Calculated properties

[hybrid DFT (HSE06)] NaGeTcO5 [C2/c]: theoretical lowest direct bandgap = 1.06 eV
[hybrid DFT (HSE06)] Ra4NaB3N6 [Im-3m]: theoretical lowest direct bandgap = 3.74 eV
[hybrid DFT (HSE06)] BaK2SbH [P4/mmm]: theoretical lowest direct bandgap = 1.22 eV, theoretical E_gap with SO coupling = 0.90 eV, theoretical direct band gap with SOC = 1.01 eV
[hybrid DFT (HSE06)] InRbCsBr3 [Cmmm]: theoretical lowest direct bandgap = 1.42 eV, theoretical E_gap with SO coupling = 1.02 eV
[hybrid DFT (HSE06)] HfSe2O8 [Pnma]: theoretical lowest direct bandgap = 5.22 eV
[r2SCAN+D3] Zn2CaP2 [P-3m1]: theoretical lowest direct bandgap = 1.47 eV
[hybrid DFT (HSE06)] GeSb2O5 [Pnma]: theoretical lowest direct bandgap = 3.04 eV, theoretical E_gap with SO coupling = 2.63 eV
[hybrid DFT (HSE06)] ordered Rb0.5Na0.5O2 [P-1]: theoretical lowest direct bandgap = 2.19 eV
[hybrid DFT (HSE06)] LaMnSiO5 [C2/c]: theoretical lowest direct bandgap = 3.88 eV, theoretical E_gap with SO coupling = 3.66 eV
[hybrid DFT (HSE06)] VLi2HO2 [P-3m1]: theoretical lowest direct bandgap = 2.98 eV
[hybrid DFT (HSE06)] Fr2H2Se [C2/c]: theoretical lowest direct bandgap = 3.52 eV, theoretical E_gap with SO coupling = 3.18 eV, theoretical direct band gap with SOC = 3.42 eV
[TASK] Ba5(BO3)3F [Pnma], on the r2SCAN structure: theoretical lowest direct bandgap = 6.53 eV [observed: optical gap = 5.3 eV (orthorhombic, Sr5(BO3)3F type, single crystal, 300 K, optical absorption)]
[r2SCAN+rVV10] SnOHBr [P2_1/m]: theoretical lowest direct bandgap = 2.75 eV
[hybrid DFT (HSE06)] Co2FeGe4 [C2/m]: theoretical lowest direct bandgap = 1.06 eV
[GW (G0W0@r2SCAN)] Ca4PtO6 [R-3c]: theoretical lowest direct bandgap = 4.73 eV, Z(VBM) = 0.77, quasiparticle weight at the conduction band minimum = 0.79, theoretical E_gap with SO coupling = 4.66 eV, theoretical direct band gap with SOC = 4.67 eV
[hybrid DFT (HSE06)] Mg2ScCr3Se8 [R-3m]: theoretical lowest direct bandgap = 2.19 eV
[hybrid DFT (HSE06)] C6H6N2S [P2_1/c]: theoretical lowest direct bandgap = 3.35 eV, theoretical E_gap with SO coupling = 3.33 eV
[hybrid DFT (HSE06)] SnBa2CsS4Cl [P2_1/c], on the r2SCAN+rVV10 structure: theoretical lowest direct bandgap = 3.77 eV
[hybrid DFT (HSE06)] CdCu2GeSeS3 [Cm]: theoretical lowest direct bandgap = 1.41 eV
[hybrid DFT (HSE06)] Li4Mn3FeB4O12 [P1]: theoretical lowest direct bandgap = 3.88 eV
[hybrid DFT (HSE06)] Na6Mn2V4O15 [P2/c]: theoretical lowest direct bandgap = 3.09 eV
[GW (G0W0@r2SCAN)] Sr3Al2O6 [I4/mmm]: theoretical lowest direct bandgap = 4.74 eV, Z(VBM) = 0.79, quasiparticle weight at the conduction band minimum = 0.84, theoretical E_gap with SO coupling = 4.54 eV, theoretical direct band gap with SOC = 4.74 eV [observed: Sr3Al2O6 (Pa-3): band gap = 6.3 eV]
[r2SCAN+rVV10] C3H4ON2S [P-1]: theoretical lowest direct bandgap = 3.07 eV
[hybrid DFT (HSE06)] Cr6CaS8 [R-3]: theoretical lowest direct bandgap = 0.70 eV
[r2SCAN+rVV10] SnBi2Tl2O6 [P-3]: theoretical lowest direct bandgap = 2.47 eV, theoretical E_gap with SO coupling = 1.64 eV
[r2SCAN+rVV10] NpCs2Br4F2 [C2/m]: theoretical lowest direct bandgap = 1.79 eV
[hybrid DFT (HSE06)] CdTl2GeTe4 [I-42m]: theoretical lowest direct bandgap = 0.76 eV, theoretical E_gap with SO coupling = 0.59 eV, theoretical direct band gap with SOC = 0.63 eV
[hybrid DFT (HSE06)] Al2SrSiS6 [C2/c]: theoretical lowest direct bandgap = 3.95 eV, theoretical E_gap with SO coupling = 3.95 eV
[hybrid DFT (HSE06)] CaLiPO4 [P31c]: theoretical lowest direct bandgap = 6.94 eV, theoretical E_gap with SO coupling = 6.94 eV
[hybrid DFT (HSE06)] PbNaRb2F6 [I4/m]: theoretical lowest direct bandgap = 1.54 eV, theoretical E_gap with SO coupling = 1.28 eV
[DFT (r2SCAN)] AgV3O8 [P21/m]: theoretical lowest direct bandgap = 0.99 eV
[hybrid DFT (HSE06)] In2BP3O12 [P6_3/m]: theoretical lowest direct bandgap = 6.06 eV, theoretical E_gap with SO coupling = 6.06 eV